Computed values

| crystal | symmetry | system | theory | remark | result | experiment |
|---|---|---|---|---|---|---|
| CaW2O10P2 | Fddd | - | r2SCAN+U | - | Vzz at the P nucleus 1.14 ×10²¹ V/m²; P-site field-gradient asymmetry parameter 0.36 | - |
| ordered Cd0.8Zn0.2O | R3m | - | hybrid DFT (HSE06) | - | calculated direct gap Eg^dir 1.08 eV; calculated electronic band gap Eg with SOC included 1.07 eV; calculated direct band gap with SOC 1.07 eV | Cd0.8Zn0.2O (alloy, Fm-3m): optical gap = 2.52 eV (film, Optical gap) |
| BiAsTe3 | P21/m | electrons | r2SCAN + SOC | The undoped crystal's own electrons and holes change the coefficient by 10 μV/K or more up to 10¹⁸ per cm³ at 300 K, up to 10¹⁹ at 600 K and up to 10²⁰ at 900 K, and the second set's often at heavier doping and lower temperature too. Those values hang on the gap, and on giving electrons and holes the same relaxation time. r2SCAN usually makes a gap too narrow. HSE06 gives these bands a gap of 0.40 eV | Seebeck coefficient α for a doping density of 1e+18/cm³ at 600 K -91 μV/K; Seebeck coefficient α for a doping density of 1e+19/cm³ at 600 K -201 μV/K; Seebeck coefficient α for a doping density of 1e+20/cm³ at 600 K -192 μV/K; Seebeck coefficient α for a doping density of 1e+21/cm³ at 600 K -47 μV/K | - |
| TiGe2(010) [Fddd]/ZrB12(111) [Fm-3m] | - | - | r2SCAN+rVV10 | - | work of separation 3.60 J/m^2; minimum atom–atom distance between film and substrate 2.17 Å; contact potential difference -1.46 eV | - |
| VPt6Sn | P4/mmm | - | r2SCAN + SOC | - | orbital contribution to the V magnetic moment with spins oriented along the c axis 0.045 μ_B; V orbital moment for magnetization along the a axis 0.055 μ_B | - |
| Au8InAl2 | C2/m | - | DFT (r2SCAN) | - | nearest-neighbour bond length d(Au–Al) 2.59 Å; nearest-neighbour bond length d(Au–In) 2.86 Å | - |
| LaSc8 | I4/mmm | - | DFT (r2SCAN) | - | average Bader volume per La atom 34.1 Å³; average Bader volume per Sc atom 25.2 Å³ | - |
| ZnNiCa2 | R3m | - | r2SCAN+rVV10 | - | visible light transmittance of a 10 nm film 42 %; width of the energy range where the principal components of Re ε differ in sign 0.00 eV; mean imaginary dielectric constant ε₂ due to interband transitions at wavelengths of 800 to 2500 nm 22 | - |
| FePd2O6 | P-31m | - | r2SCAN+rVV10 | - | B/G 1.75; longitudinal wave velocity 4.71 km/s; sound velocity vT (shear mode) 2.69 km/s; vm 2.99 km/s; Debye temperature 399 K; κph,min 1.1 W/mK | - |
| SnAg3Ba | Imma | - | DFT (r2SCAN) | - | barium 5d density of states at the Fermi energy per eV per barium atom 0.61; silver 4d density of states at the Fermi energy per eV per silver atom 0.039; tin 5s density of states at the Fermi energy per eV per tin atom 0.065; tin 5p density of states at the Fermi energy per eV per tin atom 0.41 | - |
| Hf4TiSSe9 | - | neutral Hf vacancy (site 1 of 4) in a sheet, 30-atom cell | HISS | doubtful | WF 6.59 eV | - |
| InFe2Cl8 | Cm | - | r2SCAN+U+rVV10 | - | n-type DOS effective mass 5.7 m0; NC (300 K) 3.4e+20 cm⁻³; ΔE to next CB (same spin) 0.03 eV; energy of the opposite-spin conduction band minimum above the CBM 1.62 eV; hole eff. mass 9.2 m0; valence-band density-of-states effective mass 7.4 m0 | - |